Computed values

| compound | symmetry | case | method | result | measured |
|---|---|---|---|---|---|
| L12 PdAu3 | Pm-3m | - | DFT-PBEsol | G_H 27.79 GPa; isotropic Young's modulus in the Voigt–Reuss–Hill (VRH) scheme 79.32 GPa; max. Γ phonon freq. (computed cell) 173.7 1/cm; alloy formation energy referenced to the Fm-3m phases of palladium and gold -70.76 meV per atom; Poisson's ratio (Hill) 0.427; longitudinal sound speed in the polycrystalline material 3.511 km s⁻¹ | - |
| ScRh(BO3)2 | No. 148 | - | DFT-HSE06 | calculated band gap 3.7 eV | - |
| cubic BAs | F-43m | +3.6% uniaxial strain along [111], other dimensions held | PET-MAD-S 1.6 (machine-learned potential) | lowest Γ-point phonon frequency excluding acoustic modes (imaginary reported as negative) 629.6 1/cm | - |
| Li5Nb5W3O24 | No. 146 | - | DFT-HSE06 | calculated band gap 4.5 eV | - |
| SrPt5Te | No. 123 | - | DFT-HSE06 | calculated band gap 0.0 eV | - |
| LaCdGe | No. 186 | - | PET-OMAD-S (machine-learned potential) | atomic volume 25 Å³/atom | - |
| MoSe2, doped with 10^20.6 cm⁻³ Nb, grown at 1100 °C with anion share 0.7 | - | - | HSE06 defect energies with mass action | decimal logarithm of the hole number density per cubic centimetre 20.60; log10 concentration at the solubility limit (at./cm³) 20.94; solute supersaturation Δμ -0.228 eV | - |
| LiBaHSe | P4/nmm | - | DFT-r2SCAN | magnetic moment per atom 0.0 μB/atom | - |
| CsSrH3 | No. 221 | - | DFT-r2SCAN | magnetic moment per atom 0.0 μB/atom | - |
| ThPtSi | No. 194 | - | DFT-r2SCAN | atomic volume 21 Å³/atom | - |
| LiPtAl2 | No. 225 | - | DFT (LDA) | atomic volume 13 Å³/atom | volume 13.44 Å³/atom (diffraction) |
| Ba2CaSi | P4/nmm | - | PBEsol with the coupling to phonons | Sommerfeld constant γ 7.00 mJ/(mol K²) | - |
| ordered Ga0.25Al0.75Sb | No. 115 | - | DFT-PBEsol | elastic stiffness constant C13 39.80 GPa; elastic stiffness constant C33 80.36 GPa; elastic stiffness constant C44 37.25 GPa; Poisson's ratio (Hill) 0.268; hardness (Vickers, empirical estimate) 4.443 GPa; longitudinal sound speed in the polycrystalline material 4.519 km s⁻¹ | - |
| Cs2TlBi | No. 225 | - | DFT-PBE | magnetic moment per atom 0.0 μB/atom | - |
| TiGeO3 | No. 148 | - | r2SCAN+rVV10 | maximum eigenvalue of the hole effective-mass tensor 0.90 m₀; VB1–VB2 splitting at the VBM 2.43 eV; minimum energy separation to the next conduction band for states near the CBM 0.11 eV; smallest energy separation to the next band among states near the valence band maximum 2.07 eV; average in-plane m_h* 0.54 m₀ | - |
| PbGeO3 | R-3 | - | r2SCAN+rVV10 | modulus of rigidity 32 GPa; elastic modulus (E) 79 GPa | - |